DFT results

- TaWN [P4/nmm, tetragonal]: LDA density of electronic states g(E) within roughly 0.2 eV on either side of the Fermi level 0.242 states/eV per atom
- B3 aluminum arsenide, P = 2 GPa: PBEsol B0 80 GPa [experiment: AlAs (F-43m) at ambient pressure: bulk modulus 74 GPa (X-ray diffraction in a diamond anvil cell)]
- MgCuIn [P6₃/mmc, hexagonal]: PBEsol ρ 6.28 g/cm³, Fermi-level density of states 0.28 per eV per atom
- P₂S₂Br₄ [P1, triclinic]: r2SCAN+D4 mean atomic volume 32.0 Å³/atom
- Pr2ScPt2 [R-3]: the Hubbard-I limit (on PBEsol, with multiplets scaled to measurement) valence state of the f-block ion (Hubbard-I limit) 3, valence-band-to-f charge-transfer energy in the Hubbard-I approximation 2.3 eV
- Sc₂ZnGe [Amm2, orthorhombic]: r2SCAN ΔHf -0.67 eV per atom
- LiPd₂ScTe₂ [P4̄m2, tetragonal]: r2SCAN ρ 6.80 g/cm³, E_coh 4.05 eV per atom
- ordered Rb₀.₂₅Li₀.₇₅I [Pm3̄m, cubic]: LDA mh* (harmonic average over directions) 0.706 m0
- K2TeOF4 [Cmcm]: HSE06 calculated bandgap 6.41 eV
- Y₃MgAg₄ [Im3̄m, cubic]: r2SCAN magnetic moment per atom 0.00 μB/atom
- GdMn₂H₆ [F4̄3m, cubic]: r2SCAN mean atomic volume 8.3 Å³/atom
- RhCuAl₄ [I422, tetragonal]: r2SCAN Drude plasma energy ħω_p averaged over directions 6.293 eV, ωp (basal plane) 6.742 eV, c-axis Drude plasma frequency 5.282 eV, direction-averaged ρλ 10.82 10⁻¹⁶ Ω m², (ρλ)_ab 9.671 10⁻¹⁶ Ω m², ρλ along the c-axis 14.19 10⁻¹⁶ Ω m²
- TlCuO [I4/mmm, tetragonal], NM calculation: HSE06 mean atomic volume 19.6 Å³/atom
- cation-first In₄P₃As/Ga₃InAs₃Sb interface with Ga₃InAs₃Sb under −1.5% strain: PBEsol strain magnitude in the barrier 2.36 %
- Au₂AsS₂ [C2/m, monoclinic]: r2SCAN+rVV10 ρ 7.80 g/cm³, ΔE vs. competing phases -11 meV atom⁻¹, E_coh 3.48 eV per atom
- MnFeNi₆ [Cmmm, orthorhombic], +3% biaxial (001) strain at constant perpendicular cell length: MEAM (force field) E(ε) − E(0) 22.96 meV atom⁻¹, avg. in-plane stress (+ = tension) 10.11 GPa
- RbScI₃ [P6₃/mmc, hexagonal]: r2SCAN+rVV10 calculated smallest valence-to-conduction band separation at the same k-point 0.39 eV
- TaWMoRu [F4̄3m, cubic]: r2SCAN wavenumber of the lowest-lying optical phonon at the Brillouin zone centre (negative if imaginary) 119.8 cm⁻¹, λ 1.024, electron mean free path (EMFP) at 300 K 2.815 nm
- ordered LiSc₂In₀.₅Al₀.₅ [P4/mmm, tetragonal]: PBE ρ 3.34 g/cm³, ΔE vs. competing phases 28 meV atom⁻¹, E_coh 3.43 eV per atom, Fermi-level density of states 0.95 per eV per atom
- K₂LiCuSe₂ [P4̄m2, tetragonal]: r2SCAN magnetic moment per atom 0.00 μB/atom
- indium monoselenide [C2/m, monoclinic]: r2SCAN+rVV10 mean effective mass m* of the heavier charge carrier 0.78 m0
- Ga₃Ni₂ [P3̄m1, trigonal]: SevenNet-l3i5 (machine-learned potential) ΔHf -0.42 eV per atom
- cubic cobalt hexafluorozirconate: PBE maximum magnetic moment on an individual atom 2.59 μB, net magnetization 0.00 T
- RuBe₁₂ [I4/mmm, tetragonal]: PBE mean atomic volume 8.2 Å³/atom
- LiSnP [P6₃mc, hexagonal]: r2SCAN magnetic moment per atom 0.00 μB/atom
- ceria (cerium dioxide) [Fm3̄m, cubic], +2.25% biaxial (001) strain at constant perpendicular cell length: LDA mh* (harmonic average over directions) 1.453 m0
- K₂HgTe₂ [Ibam, orthorhombic]: r2SCAN+rVV10 ΔHf -0.88 eV per atom
- ordered Cs₂Te₀.₅S₂.₅ [P1, triclinic]: G0W0 from r2SCAN, before the exciton one-shot GW bandgap before subtracting the exciton binding energy 3.02 eV
- Na₅AlS₄ [P4̄2m, tetragonal]: r2SCAN conduction-band effective mass 0.35 m0
- 2H-TaSe2 [P63/mmc]: rev-vdW-DF2 ρ 8.61 g/cm³, Fermi-level density of states 0.86 per eV per atom [experiment: density 8.66 g/cm³ (2H)]
- K₂HgI₄ [P2₁, monoclinic]: HSE06 calculated smallest valence-to-conduction band separation at the same k-point 3.02 eV
- YFe₂H₆ [P4/nmm, tetragonal]: r2SCAN mean atomic volume 7.9 Å³/atom